compound & space group & system & observed & theory & remark & result \\
\hline
HfO2 & Pca21 & Mg on Hf's site next to Ta on Hf's site & - & HSE06 hybrid DFT & the host may rearrange around Mg_Hf–Ta_Hf(+2); a lower state of Mg_Hf–Ta_Hf(+2) may be missing; shallow levels aren't counted & q_max (most positive stable charge) 2 e \\
Au8 Ba1 Sn3 Sr2 & C2/m, #12 & - & - & r2SCAN meta-GGA & - & E_f -0.6 eV atom⁻¹ \\
Cu1 I6 K1 Sb1 & C2, #5 & - & - & r²SCAN+U+rVV10 & - & electronic density of states at the Fermi level N(EF) 0.35 per eV per atom \\
YZn12 & I4/mmm & (100) surface, ending in half a plane of Zn over Zn and 4 Zn & - & r2SCAN meta-GGA & - & WF 4.4 eV \\
GeMoO2 & P2/c & - & - & r²SCAN+U & - & magnetic moment per atom 0.0 μB/atom \\
Gd1 K1 Te4 & P4/nbm, #125 & T = 300 K & - & r²SCAN+rVV10 & - & median speed of heat-carrying phonons along the highest-κ direction 1.5 km s⁻¹; median heat-carrier lifetime in the most thermally conductive direction 9.7 ps \\
CdAs2 & I4122 & -0.8% biaxial strain in the (100) plane & unstrained CdAs2 (I4122): hole mass = 0.346 m_e (in the basal plane, cyclotron resonance) & HLE17 & doubtful & orientationally averaged effective hole mass (harmonic average) 0.288 m_0 \\
HfPd7P2 & I4/mmm & - & - & r2SCAN meta-GGA & - & bare conduction-electron plasma energy Ep 3.89 eV; minimum Drude plasma frequency over polarization directions 2.96 eV; fraction of incident sunlight absorbed by an opaque specimen 46 %; visible light transmittance of a 10 nm film 19 %; bandwidth of hyperbolic dispersion 0.00 eV; interband ε2 averaged over 800–2500 nm 18 \\
B1 Ca1 Ga2 Ni2 & P4/mmm, #123 & - & - & r2SCAN meta-GGA & - & calculated band-gap energy 0.0 eV \\
YMgIn & P-62m & - & - & r²SCAN, with independent particles & - & optical constant k of the film at 193 nm 2.05; n_film(193 nm) 0.80 \\
B2 Co1 Nb2 & Immm, #71 & - & - & r2SCAN meta-GGA & - & bulk modulus B 260 GPa \\
Fe8Al & R-3 & (2-1-13) surface & - & r2SCAN meta-GGA & - & surface formation energy 2.4 J m⁻² \\
As2 Se1 Te2 & R-3m, #166 & - & - & r²SCAN+rVV10 & - & % change in a per 1% change in cell volume 0.14; per cent change in c-axis length for a unit-cell volume change of 1 per cent 0.73 \\
Ag1 In1 Te3 Zn1 & Cm, #8 & Fe incorporated on the Zn sublattice (Fe_Zn) & - & r²SCAN+rVV10 with HSE06 band edges & - & number of singly occupied orbitals in the 0 charge state 4; number of singly occupied orbitals in the -1 charge state 3 \\
K3 Mo1 O9 Ta2 & C2/m, #12 & - & - & r²SCAN+U shifted to the HSE06 gap & - & refractive index at 589 nm for light polarized at 36° to a 2.47; n at 589 nm along the indicatrix axis 37° from the crystallographic c axis 2.49; refractive index n at 7° from [010] (λ = 589 nm) 2.57 \\
B2 Cr2 Rh1 & Immm, #71 & - & - & r2SCAN meta-GGA & - & modulus of elasticity in shear 108 GPa; Young's modulus (Y) 272 GPa; ν 0.26; theoretical density 7.29 g/cc; B 180 GPa; universal anisotropy index A^U 3.2 \\